Calculated properties

| Crystal | Space group | Case | Functional | Calculated E_gap [eV] | expt. |
|---|---|---|---|---|---|
| ReOs | Pnma | - | PBE | 0.00 | - |
| MgZr2N3 | Immm | - | r2SCAN | 0.00 | - |
| K2ZnGeSe4 | I-4 | - | an optimally tuned hybrid with spin-orbit coupling | 3.30 | - |
| ordered TlI0.5Cl0.5 | R-3m | - | DD-r2SCANH with spin-orbit coupling | 2.96 | - |
| CoGa5Hf | P4/mmm | - | BEEF-vdW | 0.00 | - |
| half-Heusler HfPtGe | F-43m | -1% biaxial strain in the (110) plane | HSE06@PBE | 1.30 | - |
| B1 SrTe | - | - | HSE06 | 2.39 | smallest direct gap 3.6 eV (optical spectroscopy) |
| LaAg(IO3)4 | Cc | - | HSE06 | 4.05 | - |